Calculated properties

- Ca2Pt4CuGa3 (P-4m2): r²SCAN number of electrons in occupied 4p states per Ga atom 2.4, occupied Ga 4p band centre relative to E_F -3.58 eV
- MnPt (001)/Pb2ZrTiO6 (110) [perovskite (100)]: r2SCAN+rVV10 shortest nearest-neighbor distance across the interface 1.99 Å, interface dipole potential 1.65 eV
- CaCu2F12 (P-4m2): r2SCAN with spin–orbit coupling spin splitting ΔE_VB 0.00 meV, conduction-electron spin splitting 0.00 meV
- MoSeS (P-3m1): GW (G₀W₀@r2SCAN) theoretical smallest direct band-gap energy E_g,dir 1.90 eV, quasiparticle renormalization factor Z at the VBM 0.74, renormalisation factor Z at the conduction-band minimum 0.75, theoretical E_g (with SOC) 1.21 eV, theoretical lowest direct energy gap with spin–orbit effects 1.81 eV; vs expt.: MoSeS (Janus 1H monolayer, P3m1): optical gap 1.75 eV (monolayer, 77 K, photoluminescence)
- TaPtS2Se2 (Cm), two-dimensional structure, layer number N = 1: rVV10 ΔH_f -0.51 eV atom⁻¹
- Ga2AlB2Sb5 (Cm): DFT-LDA average volume per atom 23.3 Å^3/atom
- BaPdSiGe2 (I4mm): r²SCAN lowest zone-center optical phonon frequency (negative if imaginary) 109.8 cm^-1
- Tl2PtCl6 (Fm-3m), free holes: r2SCAN with spin–orbit coupling Seebeck coefficient α for a doping density of 1e+18/cm³ at 600 K 797 μV K⁻¹, Seebeck coefficient α for a doping density of 1e+19/cm³ at 600 K 598 μV K⁻¹, Seebeck coefficient α for a doping density of 1e+20/cm³ at 600 K 400 μV K⁻¹, Seebeck coefficient α for a doping density of 1e+21/cm³ at 600 K 197 μV K⁻¹
- SrGeRuO5 (C2/c), T = 300 K: r²SCAN intragranular κ_lat along the a axis (grain size 100 nm) 4.0 W/(m K), lattice thermal conductivity along the b axis within a single 100 nm grain 3.5 W/(m K), grain-interior phonon thermal conductivity parallel to c at 100 nm grain size 3.6 W/(m K)
- Ag3ZnF7 (Cm): r²SCAN (remark: has imaginary modes; without LO-TO splitting) ω_max(Γ) 424 cm^-1
- Cd2InBi5 (Cm): r2SCAN+rVV10 calculated density 9.72 g/cm³, energy above the lowest-energy combination of other phases 105 meV atom⁻¹, cohesion energy 2.16 eV atom⁻¹, DOS(E_F) 0.40 per eV per atom
- KNbO(P2O7) (P21/c): r²SCAN bulk elastic modulus 33 GPa
- Sc3Rh2Sn (P4/mmm): r²SCAN EFG tensor eigenvalue V_zz for Rh 2.94 ×10²¹ V/m², electric field gradient asymmetry η at the rhodium nucleus 0.00, EFG tensor eigenvalue V_zz for Sn -17.1 ×10²¹ V/m², electric field gradient asymmetry η at the tin nucleus 0.00
- La2NiAs (Cmcm): r2SCAN+rVV10 EFG tensor eigenvalue V_zz for Ni 3.58 ×10²¹ V/m², electric field gradient asymmetry η at the nickel nucleus 0.88, absolute value of the nuclear quadrupole coupling constant of nickel 14.0 MHz, max. NQR freq. (Ni) 7.86 MHz, EFG tensor eigenvalue V_zz for As 1.97 ×10²¹ V/m², electric field gradient asymmetry η at the arsenic nucleus 0.25
- FrZn4P3 (P4/mmm): r²SCAN mean Bader atomic volume of francium 38.8 Å³, mean Bader atomic volume of zinc 13.8 Å³, mean Bader atomic volume of phosphorus 26.9 Å³
- monoclinic As2Se3: HSE theoretical smallest direct band-gap energy E_g,dir 2.25 eV, theoretical E_g (with SOC) 1.98 eV; vs expt.: band gap 1.8 eV; As2Se3 (phase not stated): smallest direct gap 2.2 eV (single crystal, optical absorption and photoconduction)
- La(SeO3)F (P21/c): r²SCAN G 27.3 GPa, E 70.1 GPa, negative ratio of transverse to axial strain 0.29, calculated density 5.12 g/cm³, B 48.2 GPa, universal anisotropy index A^U 2.2
- CaY2O4 (Fd-3m): HSE06+BSE lowest direct exciton binding energy 0.732 eV, BSE refractive index at 589 nm 1.932
- CsKPdGe2 (P-6m2), under biaxial strain of +1% in the (10-10) plane: PET-OMAD-S (machine-learned potential) average volume per atom 41.1 Å^3/atom
- Pt4CuAl3 (P2/m): HSE Debye temperature from elastic constants 322.2 K
- SrCa2Al9 (R-3m): r²SCAN lightness in the CIE L*a*b* color space 85, CIELAB a* 1, b* coordinate in CIELAB colour space 1, metric chroma C*_ab 2
- Pb2ZrSnO6 (P4mm), with the lattice vectors of Pb2ZrTiO6: GGA-PBEsol (remark: without LO-TO splitting) ω_max(Γ) 723 cm^-1
- cryolite-type Na3CrF6: r2SCAN+U and HSE06 static dielectric constant κ 6.4
- ordered Sr0.25Ca0.75O (Pm-3m), Li dopant on a Sr site (Li_Sr), in the growth regime where the defect forms most readily: r2SCAN with HSE06 band edges (remark: further charges may be stable) E_form at the VBM (q = +1) 2.06 eV, E_form at the VBM (q = 0) 1.35 eV, E_form at the VBM (q = -1) 2.26 eV
- PbZrS3 (Pnma), at 300 K: r²SCAN lattice contribution to the thermal conductivity 1.3 W/(m K), isotopically pure κ_ph 1.3 W/(m K), lattice thermal conductivity κ_L for 100 nm grains 1.0 W/(m K), lattice component of thermal diffusivity 0.81 mm²/s, isochoric heat capacity per unit volume 1.56 MJ/(m³ K), heat-capacity-weighted anharmonic linewidth (% of frequency) 4.7
- 2H-WS2 (P63/mmc), temperature: 300, mass of: S, mass: 127.6: Boltzmann equation in r2SCAN+rVV10, with S's mass set to 127.6 wave-like tunneling fraction of the lattice thermal conductivity at 300 K from the Boltzmann transport equation in r2SCAN with the mass of one element altered 0.07 %, four-phonon contribution to the total scattering rate of heat-carrying phonons at 300 K with one element's mass modified (BTE, r2SCAN) 2.6 %, mean free path Λ_50 at which the normalized cumulative κ_lat reaches 0.5 (r²SCAN BTE, one element's mass modified, T = 300 K) 151.9 nm, a-axis lattice thermal conductivity κ_lat at 300 K with mass substitution on one element (r2SCAN, phonon BTE) 62.62 W/(m K), r2SCAN lattice thermal conductivity κ_lat in the b direction at 300 K from the Boltzmann transport equation with one element's mass altered 62.62 W/(m K), c-axis lattice thermal conductivity at 300 K from the Boltzmann transport equation in r2SCAN with the atomic mass of one element altered 2.97 W/(m K)
- Zr5AuZn4 (P4/mmm): r²SCAN R at λ = 450 nm 50 %, R at λ = 550 nm 55 %, R at λ = 633 nm 56 %, R at λ = 650 nm 56 %
- Ca2Ir4AlSi3 (P-4m2): r²SCAN density of states at the Fermi energy including spin-orbit interaction 0.37 per eV per atom, cohesive energy with SOC 5.69 eV atom⁻¹
- Mg3V2O8 (R-3m), interstitial O (O_i): r2SCAN with HSE06 band edges E_ZPL (electron capture, initial charge +1) 3.27 eV, relaxation energy for electron capture in charge state +1 0.96 eV, average phonon energy ⟨ħω⟩ for electron trapping at a defect of charge +1 82 meV, classical electron capture barrier for charge state +1 1.39 eV, luminescence band maximum for radiative capture of an electron by the defect with charge +1 2.31 eV, PL FWHM (300 K, electron capture, initial charge +1) 0.69 eV
- FeIr3 (Pm-3m): r2SCAN with spin–orbit coupling m_orb(Ir) for M ∥ c -0.036 Bohr magnetons, orbital magnetic moment of iridium with spins along the a axis -0.037 Bohr magnetons
- KCrHfS4 (Pm): r²SCAN cohesive energy with SOC 4.70 eV atom⁻¹
- SrTi2N3 (Immm): GGA-PBEsol ΔH_f -1.59 eV atom⁻¹